Values from experiment

- Cs2O (anti-CdCl2 type, R-3m, hexagonal axes, 9 atoms per cell, single crystal, single-crystal X-ray diffraction): conventional cell volume (experimental) 297.9 Å³
- MoC (simple hexagonal, P-6m2, Z = 1): conventional cell volume (experimental) 20.56 Å³
- NiFe3N (cubic antiperovskite, Pm-3m, 5 atoms per cell): conventional cell volume (experimental) 54.44 Å³
- Pd (fcc, Fm-3m, 4 atoms per cell): conventional cell volume (experimental) 58.87 Å³
- Nb3Sb (Pm-3n, Z = 2, diffraction): conventional cell volume (experimental) 145.5 Å³
- K5Ag2As3Se9 (Pnma, Z = 4, diffraction): conventional cell volume (experimental) 2234 Å³
- K2UW2O10 (Pnma, Z = 4, diffraction): conventional cell volume (experimental) 911.8 Å³
- PbTiO3 (tetragonal perovskite, P4mm, Z = 1, 298 K): conventional cell volume (experimental) 62.9 Å³
- Cu3AsS4 (famatinite, I-42m, Z = 2): conventional cell volume (experimental) 292.9 Å³
- GdInPd2 (Fm-3m, 16 atoms per cell, diffraction): conventional cell volume (experimental) 308.4 Å³
- Na2Re3S6 (C2/c, 88 atoms per cell, diffraction): conventional cell volume (experimental) 1739 Å³
- ZrRhSn (Fe2P type, P-62m, 9 atoms per cell): conventional cell volume (experimental) 168.3 Å³
- FeGe (P6/mmm, 6 atoms per cell, single crystal, 293 K, single-crystal X-ray diffraction): conventional cell volume (experimental) 87.64 Å³
- Re (hcp, P63/mmc, 2 atoms per cell): conventional cell volume (experimental) 29.45 Å³
- NaBrO3 (NaClO3 type, P213, 20 atoms per cell): conventional cell volume (experimental) 299.4 Å³
- CsAlO2 (Fd-3m, 32 atoms per cell, diffraction): conventional cell volume (experimental) 531 Å³
- ErAgSe2 (P212121, 16 atoms per cell, diffraction): conventional cell volume (experimental) 396.6 Å³
- HoS (Fm-3m, 8 atoms per cell, diffraction): conventional cell volume (experimental) 160.8 Å³
- CaPd3O4 (NaxPt3O4 type, Pm-3n, Z = 2, X-ray powder diffraction): conventional cell volume (experimental) 189.7 Å³
- AgTe4Au (P2/c, Z = 2, diffraction): conventional cell volume (experimental) 333.1 Å³
- MgMnGe (P4/nmm, Z = 2, diffraction): conventional cell volume (experimental) 102.9 Å³
- InSm3C (cubic antiperovskite, Pm-3m, Z = 1): conventional cell volume (experimental) 124.8 Å³
- Ti2AlN (H phase, P63/mmc, 8 atoms per cell): conventional cell volume (experimental) 105.5 Å³
- SnSm3C (cubic antiperovskite, Pm-3m, 5 atoms per cell): conventional cell volume (experimental) 123.4 Å³
- Cs2TlBiF6 (Fm-3m, 40 atoms per cell, diffraction): conventional cell volume (experimental) 920.3 Å³
- C9H9N3O2 (P-1, 46 atoms per cell, 294 K, diffraction): conventional cell volume (experimental) 444.8 Å³
- TbMn2 (Fd-3m, 24 atoms per cell, diffraction): conventional cell volume (experimental) 442.5 Å³
- HgCr2Se4 (spinel, Fd-3m, Z = 8, 298 K): conventional cell volume (experimental) 1243 Å³
- DyRe2 (MgZn2 type (C14), P63/mmc, 12 atoms per cell): conventional cell volume (experimental) 220.9 Å³
- In2Pt (CaF2 type, Fm-3m, Z = 4): conventional cell volume (experimental) 257.3 Å³
- CsK2Fe3P4ClO14 (P-1, 25 atoms per cell, 293 K, diffraction): conventional cell volume (experimental) 372.8 Å³
- Y3Au4 (R-3, hexagonal axes, 42 atoms per cell, 296 K, X-ray diffraction): conventional cell volume (experimental) 922.8 Å³